formula; symmetry; system; method; remark; result; observed
a-(TiO₂)₀.₇₄(BaO)₀.₂₆; -; -; r2SCAN+rVV10; a learned potential made the glass; density 4.42 g/cm³; -
Al₃Ga₅As₈; R3m; ordered R3m structure with 38% unlike-atom pairs; MS0; doubtful: it includes the strain energy of another functional's geometry; formation energy -0.5 eV per atom; -
YBi2O4Cl; P4/mmm; electrons; HSE06+SOC; -; "Seebeck coefficient at 600 K (doping 1e+18 per cm³) -439 μV/K; Seebeck coefficient at 600 K (doping 1e+19 per cm³) -246 μV/K; Seebeck coefficient at 600 K (doping 1e+20 per cm³) -90 μV/K"; -
V2Co2Rh; P4/mbm; -; DFT (r2SCAN); -; "interband ε2 (3 eV) 31; interband ε2 (5 eV) 8.6"; -
Fe₂OBr₃; C2/m; -; r2SCAN+U+rVV10; -; mean electron effective mass 13.00 electron masses; -
VCa₃O₄; Pm3̄m; -; r2SCAN+U; -; "largest atomic moment 2.38 μB; magnetisation 0.00 T; lead of parallel spins over the best other order -59 meV per magnetic atom"; -
ScLa₂K₃Te₆; C2/m; -; r2SCAN+rVV10; -; "energy above hull 19 meV/atom; cohesive energy 4.18 eV/atom; density 4.60 g/cm³; formation energy with spin-orbit coupling -1.633 eV/atom"; -
ZnAuAgZr; F4̄3m; -; DFT (r2SCAN); -; formation energy -0.3 eV per atom; -
Rh₂SrP₄; I4/mmm; -; DFT (r2SCAN); -; "colour CIELAB (L*) 71; colour CIELAB (a*) -3; colour CIELAB (b*) 4; colour CIELAB (C*) 5"; -
Ga2SiTe5; P21; -; r2SCAN+rVV10; -; formation energy -0.2 eV per atom; -
GaSc₂N₃; P3̄m1; +1% equibiaxial strain in (0001), other strain components zero; hybrid DFT (HSE06); -; calculated band gap 1.9 eV; -
Ir₂MoTa; I4̄m2; -; DFT-PBEsol; -; "density of states within about 0.2 eV of the Fermi level 0.870 states/eV per atom; mean Fermi velocity 4.152 10⁵ m/s; shear modulus (Hill average) 145.3 GPa; Young's modulus (Hill average) 377.7 GPa; elastic constant C11 453.1 GPa; elastic constant C12 272.3 GPa"; -
Rh₂HoGe₂; I4/mmm; -; DFT (r2SCAN); -; resistivity at 300 K 28 μΩ cm; -
AuNaGe; Imm2; -; DFT (r2SCAN); -; "plasma frequency 4.66 eV; rms Fermi velocity 8.06 ×10⁵ m/s; resistivity times mean free path 19.1 ×10⁻¹⁶ Ω m²; lowest plasma frequency 3.24 eV; highest plasma frequency 5.70 eV; resistivity times mean free path along best axis 12.9 ×10⁻¹⁶ Ω m²"; -
La3Mg2Al; P4/mmm; -; DFT (r2SCAN); -; volume 30 Å³ per atom; -
NaHS; C2; -; hybrid DFT (HSE06); -; calculated band gap 4.3 eV; -
TiSrO₃; P6₃/mmc; -; DFT (r2SCAN); has imaginary modes; "electronic permittivity 5.20; refractive index 2.28; birefringence 0.058; reflectance below the gap 0.152; electronic polarisability 8.59 Å³ per formula unit; highest polar longitudinal frequency 828 cm-1"; "TiSrO3 (cubic, Pm-3m): refractive index 2.41 (298 K); TiSrO3 (perovskite, Pm-3m): electronic permittivity 5.2; TiSrO3 (phase not stated): size of the birefringence 0.001 (single crystal, 99% 18O-substituted, ferroelectric, approximate low-temperature maximum, zero field, rotating analyzer)"
V₂EuK₃O₈; P2₁/m; -; DFT (r2SCAN); -; volume 16 Å³ per atom; volume 15.62 Å³/atom (diffraction)
HfPSe; Immm; -; DFT (r2SCAN); -; "absorption of a small sphere in water (400 to 700 nm) 6.3 μm²/μm³; absorption of a small sphere in water (700 to 1350 nm) 6.4 μm²/μm³"; -
L12 Pd₃Pt; Pm3̄m; -; DFT-PBEsol; -; lowest optical phonon at the zone centre (negative if imaginary) 141.5 cm⁻¹; -
SnPt₂Mg₄Ge; P6̄m2; -; DFT-PBEsol; -; "density of states within about 0.2 eV of the Fermi level 0.212 states/eV per atom; shear modulus (Hill average) 45.21 GPa; Young's modulus (Hill average) 117.0 GPa; elastic constant C11 183.1 GPa; elastic constant C12 110.8 GPa; elastic constant C13 28.55 GPa"; -
MgPdAs; F-43m; -; DFT (r2SCAN); -; "mean Bader basin volume (Mg) 6.0 Å³; mean Bader basin volume (Pd) 23.5 Å³; mean Bader basin volume (As) 25.4 Å³"; -
Ta4FeZn; P4/mcc; -; DFT-PBEsol; -; density of states within about 0.4 eV of the Fermi level 1.062 states/eV per atom; -
FePd9Ag2; P4/mmm; -; DFT (r2SCAN); -; "nearest neighbours (Fe–Pd) 2.69 Å; nearest neighbours (Pd–Pd) 2.69 Å; nearest neighbours (Pd–Ag) 2.78 Å"; -
Rh₂ZrY; P4/mmm; -; DFT (r2SCAN); -; "states at the Fermi level per eV per atom of its element (Y 4d) 0.59; states at the Fermi level per eV per atom of its element (Zr 4d) 0.69; states at the Fermi level per eV per atom of its element (Rh 4d) 0.54"; -
AuAgCa₃; Pm; -; DFT (r2SCAN); -; states at Fermi level with spin-orbit coupling 0.58 per eV per atom; -
Li₅PTe; P4/mmm; -; RPA@r2SCAN; -; formation energy -0.9 eV per atom; -
Mo₂Fe₂CdO₁₀; P2₁/c; -; r2SCAN+U; -; bulk modulus 89 GPa; -
Ba5Ta6O18; Pmmm; -; DFT (r2SCAN); -; volume 14 Å³ per atom; -
a-Ge₃₆Te₃₅Se₂₉ (at.%); -; -; r2SCAN+rVV10; a learned potential made the glass; "electronic dielectric constant 11.2; static dielectric constant 18.7"; -
RuNi₃Sc₄; P4/mmm; -; DFT (r2SCAN); -; "unscreened plasma energy of free electrons 5.16 eV; least unscreened plasma energy over polarisations 4.86 eV; lowest plasmon 12.82 eV; plasmonic quality −ε1/ε2 at 633 nm 0.13; sunlight absorbed by an opaque piece 42 %; daylight through a 10 nm film 43 %"; -
AgTlB₂Br₈; R3̄; -; r2SCAN+rVV10; -; distance to the next valence band 0.01 eV; -